First-principles data

formula, symmetry, system, measured, functional, remark, theoretical band gap [eV]
tetragonal TiSi3C4, No. 115, "+2% (001) biaxial strain, out-of-plane dimension fixed", -, r2SCAN meta-GGA, -, 1.40
Sr3ZrHfSnO9, Amm2, -, -, PW91, -, 3.41
orthorhombic SrBeO2, No. 64, -, -, DD-r²SCANH with spin-orbit coupling, -, 7.68
orthorhombic InGaAsSb (100) surface, No. 25, thickness t = 19.7 Å, -, DFT-LDA, doubtful: the gap is so narrow that the bands may be crossed or inverted, 0.08
CdZnTe2, P3m1, +3% biaxial strain in the (0001) plane, -, HSE06 hybrid DFT, -, 1.61
zinc-blende BeS, F-43m, -, band gap 5.5 eV, DFT (PBE), -, 4.09
tetragonal RbPb2Br5, No. 140, -, "optical gap 3.51 eV (tetragonal layered, powder, optical absorption spectroscopy)", HSE06 hybrid DFT, -, 3.82
wurtzite MgTe, P63mc, -, "band gap 3.49 eV (β, wurtzite, direct)", HSE06@PBE, -, 3.28